Compound; Symmetry; System; expt.; Functional; Remark; Result
15R-silicon carbide; -; vanadium substituting for silicon (site 5 of 5), 1/35 substitution; -; PBEsol; -; energy of substitution 2.50 eV
amorphous Al0.5N0.5; -; Ti_Al defect, site-averaged; -; HSE06; "this method missed its lab check in oxides; a learned potential made the glass"; "vertical level position in the gap measured from EV, charge change +1 to 0 3.46 eV; EC − Et, vertical transition +1 → 0 0.08 eV; vertical level position in the gap measured from EV, charge change 0 to +1 1.61 eV; EC − Et, vertical transition 0 → +1 1.91 eV"
Mg3Rh2Au; Cmmm, no. 65; -; -; r2SCAN; -; "450 nm reflectance 53 %; 550 nm reflectance 60 %; 633 nm reflectance 62 %; 650 nm reflectance 63 %"
In6AsO12; R-3; -; -; r2SCAN; without LO-TO splitting; highest optical phonon frequency at Γ 669 cm^-1
In3Ga2Sn3; Immm; -; -; r2SCAN; -; "elastic constant C11 45.5 GPa; elastic constant C12 50.7 GPa; elastic constant C13 48.2 GPa; elastic constant C22 52.8 GPa; elastic constant C23 39.2 GPa; elastic constant C33 55.7 GPa"
K2Mg(H2P2O7)2·2H2O; P-1; holes; -; r2SCAN+SOC; The holes are so heavy that they may hop rather than move in bands, which the calculation assumes; "Seebeck coefficient at 900 K and a carrier concentration of 1e+18 cm⁻³ 830 μV K⁻¹; Seebeck coefficient at 900 K and a carrier concentration of 1e+19 cm⁻³ 632 μV K⁻¹; Seebeck coefficient at 900 K and a carrier concentration of 1e+20 cm⁻³ 433 μV K⁻¹; Seebeck coefficient at 900 K and a carrier concentration of 1e+21 cm⁻³ 232 μV K⁻¹"
Mg4Pd5Zn; P4/mmm; -; -; r2SCAN; -; "ε2 at 0.5 eV excluding the intraband (Drude) term 61; ε2 at 0.75 eV excluding the intraband (Drude) term 29; ε2 at 1 eV excluding the intraband (Drude) term 18; ε2 at 1.25 eV excluding the intraband (Drude) term 13; ε2 at 1.5 eV excluding the intraband (Drude) term 11; ε2 at 2 eV excluding the intraband (Drude) term 9.4"
monoclinic Y2O3; C2/m; -; -; r2SCAN; -; effective mass of electrons 1.13 m₀
TlZrPS5; P-1; -; -; r2SCAN+rVV10; -; ΔE(VB1–VB2) 0.10 eV
(103)-oriented Ni2Pt3Zn surface; P4/mmm, no. 123; outermost layer Ni2Pt3Zn, subsurface Ni2Pt3Zn; -; r2SCAN; -; electron work function 4.97 eV
hexagonal-diamond germanium; P63/mmc, no. 194; (11-20) biaxial strain, ε = +2.4%; -; SevenNet-l3i5 (machine-learned potential); -; lowest optical phonon frequency at Γ (imaginary shown as negative) 65.29 cm^-1
KSrCuBr4; P21/m, no. 11; -; -; r2SCAN+rVV10 shifted to the HSE06 gap; -; "refractive index extrapolated to infinite wavelength 1.80; electronic part of the relative permittivity (εel) 3.26; refractive index n (λ = 589 nm) 1.84; birefringence in the long-wavelength limit 0.035; birefringence at 589 nm 0.038; Abbe's number 33"
RbAgF2; R-3m, no. 166; -; -; r2SCAN; -; static dielectric constant ε0 3.8
PtS2 monolayer/Ru(0001); -; -; -; r2SCAN+rVV10 with HSE06 band edges; "the sheet didn't stay whole; this method failed a lab check: a barrier's change between two contacts, against spectra"; "φBn 1.24 eV; φBp 1.41 eV"
zinc-blende mercuric oxide; -; -; -; r2SCAN+D3(BJ); -; ΔE relative to Pnma 166.9 meV atom⁻¹
Sc3RuIr2; P-3m1, no. 164; 193Ir nuclear gamma resonance (NGR) spectrum; -; r2SCAN; -; mean isomer shift δ with respect to metallic iridium 1.25 mm/s
Ti2Mo; I4/mmm, no. 139; -; -; r2SCAN; -; density of electronic states at εF 1.22 per eV per atom
TiW2C2; Immm, no. 71; cell parameters taken from TiNb2C2; -; SevenNet-0 (machine-learned potential); -; lowest optical phonon frequency at Γ (imaginary shown as negative) 70.45 cm^-1
BaSrCoNiO6; F-43m; -; -; PET-OMat-S (machine-learned potential); -; V/N 12.3 Å³/atom
Rb3AgSi4; Pmmn; -; -; r2SCAN; -; "energy above hull (E_hull) 0.0 meV atom⁻¹; energy of cohesion 3.09 eV per atom; mass per unit volume 3.07 g/cm³"
Zn2Ga3; C2/m, no. 12; -; -; r2SCAN; -; "Zn 3d contribution to N(EF) in states per eV per Zn atom 0.011; Ga 4s contribution to N(EF) in states per eV per Ga atom 0.13; Ga 4p contribution to N(EF) in states per eV per Ga atom 0.28"
Ca2Al3O6F; P-1, no. 2; -; -; r2SCAN; -; "Al 3p orbital occupancy per atom 0.7; occupied Al 3p band center relative to the valence band maximum -2.84 eV; O 2p orbital occupancy per atom 5.3; occupied O 2p band center relative to the valence band maximum -1.80 eV; F 2p orbital occupancy per atom 5.8; occupied F 2p band center relative to the valence band maximum -2.73 eV"
Cu2MnSiSe4; I-42m, no. 121; (001) biaxial strain, ε = -0.8%; -; r2SCAN+rVV10; -; V/N 21.2 Å³/atom
(100)-oriented ordered Mg0.5Zn0.5Te surface; Pna21, no. 33; -; -; r2SCAN; -; γ_surf 0.31 J/m²
MgPtAs; F-43m, no. 216; -; -; N12; without LO-TO splitting; highest optical phonon frequency at Γ 256 cm^-1
Sr2In2Bi2Sb; C2/m, no. 12; -; -; r2SCAN+rVV10; -; "shear modulus of elasticity 14.6 GPa; elastic modulus 38.3 GPa; Poisson's ratio σ 0.31; mass per unit volume 6.76 g/cm³; bulk modulus under hydrostatic loading 32.9 GPa; universal anisotropy index (5G_V/GR + KV/KR − 6) 2.9"
ordered InP0.6As0.4; Cm, no. 8; pressurized to 2 GPa; -; r2SCAN; -; V/N 26.0 Å³/atom
CuZnP2O7; C2, no. 5; -; -; r2SCAN; without LO-TO splitting; highest optical phonon frequency at Γ 1136 cm^-1
Ca24Hf3NbO32; P4/mmm, no. 123; -; -; r2SCAN; -; "shear modulus of elasticity 73 GPa; elastic modulus 180 GPa"
ordered Mg0.25Zn0.75S; P-43m, no. 215; (001) biaxial strain, ε = -1.5%; Mg0.25Zn0.75S (alloy, P63mc): band gap = 3.95 eV (film, 300 K, optical transmission); GW (G0W0 from r2SCAN); -; theoretical Eg (direct) 3.907 eV
Ni2Rh2Ir5; C2/m; -; -; r2SCAN; -; net magnetic moment μ 0.00 Bohr magnetons per atom
InGaS3; Cmc21, no. 36; 300 K; -; r2SCAN+rVV10; -; "median group velocity of heat-carrying phonons along the direction of highest thermal conductivity 2.0 km/s; median heat-carrier lifetime in the most thermally conductive direction 28 ps"